In the gas phase, La has a first ionization energy of 5.58 eV as a free atom. Ce's first ionization energy is 5.54 eV. The element Pr has a first ionization energy of 5.47 eV. In the gas phase, Nd has a first ionization energy of 5.53 eV as a free atom.